Computed values

In the lab, MgSr3GeN4 (Pnna) shows a volume of 16.37 Å³/atom (diffraction).
Q: What does DFT (r2SCAN) give for MgSr3GeN4 [#52]?
A: The 300 K volume is 16.60 A^3/atom, the crystal density (300 K) is 4.62 g cm⁻³, the static-lattice bulk modulus is 79 GPa, the modulus of hydrostatic compression at a temperature of 0 K is 77 GPa, the modulus of hydrostatic compression at a temperature of 300 K is 75 GPa and the Cp(300 K) is 185.4 J/(mol K).